Simulation summary

compound  space group  method  computed largest spacing between adjacent energy levels near the Fermi level [eV]  computed energy gap between occupied and unoccupied states [eV]  experiment
Hg2TeBr3  P21/c  optB88-vdW  1.673  1.673  band gap 2.03 eV (optical absorption edge)